Measured properties

| compound | conventional cell volume [Å³], experimental |
|---|---|
| HoTe (Fm-3m, 8 atoms per cell, diffraction) | 225.9 |
| H6C4SN2O4 (P212121, Z = 4, 103 K, diffraction) | 674.8 |
| PbFI (PbFCl type, P4/nmm, Z = 2) | 158 |
| VAu2 (Cmcm, Z = 4, diffraction) | 191.1 |
| Ga9Rh2 (Pc, 22 atoms per cell, diffraction) | 360.8 |
| LaNiIn4 (Cmcm, 24 atoms per cell, X-ray diffraction) | 546.8 |
| Ti2SnC (211 MAX phase, P63/mmc, Z = 2) | 118.5 |
| GaH12C4NCl4 (Pbcm, Z = 4, 226 K, diffraction) | 1155 |
| YClO (P4/nmm, 6 atoms per cell) | 100.9 |
| FeH12C2N2Cl4 (P42/ncm, 84 atoms per cell, 109 K, diffraction) | 972.1 |
| CaCuBi (P63/mmc, Z = 2, single crystal, single-crystal X-ray photographs) | 144.6 |
| Sr2H6Ru (Fm-3m, Z = 4, diffraction) | 439 |
| Ba4PrMn3O12 (R-3m, hexagonal axes, Z = 3, diffraction) | 830.7 |
| GeBi4Te7 (P-3m1, Z = 1) | 391.6 |
| VN (NaCl type, Fm-3m, Z = 4, stoichiometric composition, X-ray diffraction) | 70.65 |
| SbS24I3 (R3m, hexagonal axes, 84 atoms per cell, diffraction) | 2362 |
| BiFeO3 (rhombohedrally distorted perovskite, R3c, hexagonal axes, 30 atoms per cell, hexagonal setting, X-ray diffraction) | 373.8 |
| YSiNO2 (C2/c, Z = 24, 296 K, diffraction) | 1552 |
| Sm2TiMnO6 (P21/c, 20 atoms per cell, diffraction) | 242.7 |
| Rb2CuCl2Br2 (Cmce, 28 atoms per cell, 295 K, neutron powder diffraction) | 856.2 |
| LiBeH5N2F4 (Pna21, 52 atoms per cell, diffraction) | 443.7 |
| RbSm(MoO4)2 (beta, orthorhombic, Pbcn, 48 atoms per cell, Pbcn setting, powder XRD) | 778.2 |
| LaRu4Sb12 (Im-3, Z = 2, X-ray diffraction) | 796.6 |
| Fe4N (γ', Pm-3m, Z = 1, N-poor limit, 5.29 mass% N) | 54.01 |